Simulation summary

BaGeP2S8 in No. 12 / DFT-HSE06 (remark: doubtful) / calculated band gap 0.32 eV
La4ZnPdN4 in Cmmm / SCAN / calculated band gap 0.00 eV
LaYSbC2 in No. 107, in the unit cell of LaYSbO2 / DFT-HSE06 / calculated band gap 0.00 eV
FeVO3 in No. 155 / r²SCAN+U / calculated band gap 0.30 eV
Ti3VWN5 in No. 160 / AM05 / calculated band gap 0.00 eV
ThPS in No. 129 / DFT-HSE06 / calculated band gap 0.00 eV [expt.: band gap = 0 eV (metallic, no gap)]
Y2VCo2 in No. 71 / DFT-r2SCAN / calculated band gap 0.00 eV
Au2Zn3 in No. 164 / DFT-HSE06 / calculated band gap 0.00 eV
BiF3 in P63/mmc, at 10 GPa / DFT-PBEsol / calculated band gap 5.48 eV
LaPuO2I2 in No. 99 / DFT-HSE06 / calculated band gap 2.96 eV
Rb2MnBr4 in No. 139 / rSCAN (remark: not the ground state) / calculated band gap 2.43 eV
rock-salt LaN / DFT-HSE06 / calculated band gap 0.79 eV
GeSb2Se5 in No. 14 / HSE06+D3 / calculated band gap 0.70 eV
GaAl3BAs5 in No. 160, R3m-ordered, unlike-pair fraction 14% / DFT-PBEsol / calculated band gap 0.18 eV
Ag5Sn in No. 189, under biaxial strain of +1% in the (0001) plane / DFT-HSE06 / calculated band gap 0.00 eV
BeAuVO4 in No. 82 / DFT-PBEsol / calculated band gap 0.92 eV
Cu2B2S3Se in C2, -2% biaxial strain in the (001) plane / PBEsol+D3(BJ) / calculated band gap 1.61 eV
NiSbO(PO4)2 in No. 62 / DFT-HSE06 / calculated band gap 2.19 eV
Ba3Lu2O6 in I4/mmm / DFT-HSE06 / calculated band gap 3.87 eV
B6P in R-3m / HSEsol / calculated band gap 3.25 eV [expt.: band gap = 3.35 eV]
Ba2Pt6GaAs in No. 166 / DFT-HSE06 / calculated band gap 0.00 eV
LaBrI2 in Cmcm, +1.5% biaxial strain in the (010) plane / optB88-vdW / calculated band gap 2.34 eV
chalcopyrite Ga0.5Al0.5N / r²SCANh / calculated band gap 4.15 eV
Ca3NiPd in No. 11 / DFT-r2SCAN / calculated band gap 0.00 eV
β-Ge3N4 in No. 176 / r²SCANh / calculated band gap 3.59 eV
NbPd12Zn3 in No. 123 / DFT-r2SCAN / calculated band gap 0.00 eV
Sr2MgMoO6 in P21/c / DFT-r2SCAN / calculated band gap 2.58 eV [expt.: Sr2MgMoO6 (I4/m): band gap = 2.7 eV (powder, diffuse reflectance)]
Cs3PSeS2 in No. 8, Cm-ordered, unlike-pair fraction 33% / DFT (LDA) / calculated band gap 2.01 eV
CaHgSn in No. 194 / DFT-r2SCAN / calculated band gap 0.00 eV
Ti2NbC, (100) thin film, film thickness ~10 Å, plane indexed on the ordered lattice, Cr replacing the outermost Ti atoms / DFT-HSE06 / calculated band gap 0.00 eV
Fe2NiCu in No. 47 / DFT-r2SCAN / calculated band gap 0.00 eV
RhSe4 in No. 14 / DFT-HSE06 / calculated band gap 0.00 eV